Computed values

rhombohedral C2K2O6Sr in R-3m, no. 166 was studied in MACE-MPA-0 (machine-learned potential), where its bulk modulus equals 40 GPa.

Within r2SCAN, tetragonal LaPt2Si2 in P4/nmm, no. 129 (spin-restricted) is found to have a bulk modulus of 152 GPa.

orthorhombic Ga3PSb2 in Imm2, no. 44 was studied in PET-OMAD-S (machine-learned potential), where its bulk modulus equals 56 GPa.

Experimentally, Cu (Fm-3m) has a bulk modulus of 137 GPa (300 K). Within r2SCAN, Cu is found to have a bulk modulus of 163 GPa.

When BO4P (I-4) is measured, the bulk modulus is 56 GPa (powder, high-pressure X-ray diffraction). cristobalite-type BO4P ((001) plane strained biaxially by +1%) was studied in PBEsol, where its bulk modulus equals 55 GPa.

hexagonal HfN4NbV2 in P-6m2, no. 187 was studied in PET-OMAD-S (machine-learned potential), where its bulk modulus equals 292 GPa.

Within PET-OMat-S (machine-learned potential), monoclinic ordered Zr0.25Ti0.75Si0.75Ge0.25 in Pm, no. 6 is found to have a bulk modulus of 138 GPa.

Within r²SCAN+U, orthorhombic Ba2O7Si2TeV in Pba2, no. 32 is found to have a bulk modulus of 94 GPa.

rhombohedral BiCuF6 in R-3, no. 148 was studied in r2SCAN, where its bulk modulus equals 18 GPa.

In experiments on MoO4Pb (I41/a), the bulk modulus is 70.8 GPa (wulfenite, single crystal, 298 K, adiabatic). scheelite-type MoO4Pb was studied in PET-OMAD-S (machine-learned potential), where its bulk modulus equals 70 GPa.

trigonal AlNi2O6Rb in P-31m, no. 162 was studied in r²SCAN+rVV10, where its bulk modulus equals 76 GPa.

In experiments on unstrained SZn (zincblende, F-43m), the bulk modulus is 77 GPa. Within PBEsol, zincblende SZn ((001) plane strained biaxially by +1.6%) is found to have a bulk modulus of 76 GPa.

Within PBEsol, trigonal AlBP2 in P3m1, no. 156 is found to have a bulk modulus of 108 GPa.

Within PET-OMat-S+D3(BJ) (machine-learned potential), tetragonal Al2GaNP2 in I-4m2, no. 119 is found to have a bulk modulus of 106 GPa.

Within r2SCAN, cubic NaTaO3 in Pm-3m is found to have a bulk modulus of 213 GPa.

Within r2SCAN, rhombohedral LiOSTa in R-3m, no. 166 is found to have a bulk modulus of 124 GPa.

Within PBEsol, tetragonal AlAs2B in P-4m2, no. 115 is found to have a bulk modulus of 96 GPa.

rhombohedral AlAsBN in R3m, no. 160 was studied in PBEsol, where its bulk modulus equals 153 GPa.

Within r2SCAN, rhombohedral Cs2HgO6Se2 in R-3m, no. 166 is found to have a bulk modulus of 41 GPa.

Within r2SCAN, tetragonal Al2EuLu2Zn in I4/mmm, no. 139 is found to have a bulk modulus of 56 GPa.

Within PBEsol, hexagonal Al2CGe in P6_3/mmc, no. 194 is found to have a bulk modulus of 125 GPa.

Within MACE-MPA-0+D3(BJ) (machine-learned potential), rhombohedral ordered Cd0.4Zn0.6S0.6Se0.4 in R3m, no. 160 is found to have a bulk modulus of 63 GPa.

cubic AgLiTe in F-43m, no. 216 was studied in r²SCAN+rVV10, where its bulk modulus equals 43 GPa.

orthorhombic CN4V5 in Amm2, no. 38 was studied in PBE, where its bulk modulus equals 322 GPa.

In experiments on BaS (Fm-3m), the bulk modulus is 55.1 GPa (powder, isothermal, pressure derivative assumed 5.5, static compression). B1 BaS was studied in PBEsol, where its bulk modulus equals 47 GPa.

orthorhombic OsSiTa in Pnma, no. 62 was studied in PBE, where its bulk modulus equals 262 GPa.

Within PBE, cubic HfMo4Ta in F-43m, no. 216 is found to have a bulk modulus of 215 GPa.

Within r2SCAN, hexagonal AsCuYb in P-62m, no. 189 is found to have a bulk modulus of 82 GPa.

tetragonal AgMo3 in P4/mmm, no. 123 was studied in r2SCAN, where its bulk modulus equals 184 GPa.

cubic ordered Zn0.75Cd0.25Te in P-43m, no. 215 was studied in PET-OMAD-S (machine-learned potential), where its bulk modulus equals 47 GPa.

orthorhombic BiLaRh in Pnma, no. 62 was studied in r2SCAN, where its bulk modulus equals 89 GPa.

triclinic ordered Mg0.75Zn0.25Ge0.5Si0.5N2 in P1, no. 1 was studied in PET-OMat-S (machine-learned potential), where its bulk modulus equals 162 GPa.